rock-salt scandium phosphide (#225), at 4 GPa; GGA-PBE; volume: 18 Å³/atom; vs experiment: ScP (Fm-3m) at ambient pressure: volume = 18.74 Å³/atom (diffraction)
ScZrTc (#129); r2SCAN+rVV10; largest atomic moment: 0.19 μB; magnetisation: 0.00 T; size of the spin polarisation at Fermi level: 0.0 %; lead of parallel spins over the best other order: -16 meV per magnetic atom
Na2Au3Tl2 (#191); r²SCAN; density: 10.75 g/cm³; energy above competing phases: 68 meV/atom; cohesive energy: 2.58 eV/atom; states at Fermi level: 0.40 per eV per atom
TaNbC (P3m1); r²SCAN; bulk modulus: 253 GPa
CaNb2O4 (#58); r²SCAN; energy of formation: -2.9 eV/atom
hexagonal BaBr2 (P-62m); r2SCAN+U, at the ground state's structure; estimated depth of Eu²⁺'s 5d level below the conduction band: 0.69 eV
TiPt2Zn (#139); r²SCAN; energy of formation: -0.9 eV/atom
Mg3ZnS4 (R-3m), (11-20) surface, 5.5 Å film; GGA-PBEsol; surface energy: 1.1 J/m2
ordered Hf0.5Zr0.5O2 (#7); rev-vdW-DF2; calculated smallest direct gap: 4.249 eV
δ-titanium hydride (#225); GGA-PBEsol (remark: doubtful: the cell is unstable against strain in DFT); elastic constant C11: 127.5 GPa; elastic constant C12: 163.5 GPa; elastic constant C44: -15.25 GPa
NaBaPtH5 (#44); GGA-PBEsol; energy of formation: -0.5 eV/atom
CsPdPSe4 (#140); r2SCAN, of the electrons alone, at long wavelengths; birefringence: 0.748; refractive index: 2.135